DFT results

Task: estimate the r²SCAN result for triclinic Mo5AlMg3NaO20 [P-1].
Answer: energy above the ground-state hull 0.0 meV/atom, cohesive energy per atom 5.62 eV atom⁻¹ and mass density 3.75 g/cm3

Q: What does r²SCAN give for a (10-11)-oriented surface of hexagonal Ga3Pa [P63/mmc]?
A: The work function Φ is 4.07 eV.

Measurements on RuB (P-6m2) find a bulk modulus of 261 GPa (powder).
Task: estimate the r²SCAN result for orthorhombic RuB [Immm].
Answer: shear modulus 157 GPa, modulus of elasticity in tension 402 GPa, Poisson ratio (ν) 0.28, mass density 9.06 g/cm3, bulk modulus under hydrostatic loading 300 GPa and Ranganathan–Ostoja-Starzewski anisotropy index 0.64

Task: estimate the r2SCAN+U result for monoclinic CrZnP2O7 [P21/c].
Answer: mass density 3.82 g/cm3 and energy relative to competing phases 40 meV/atom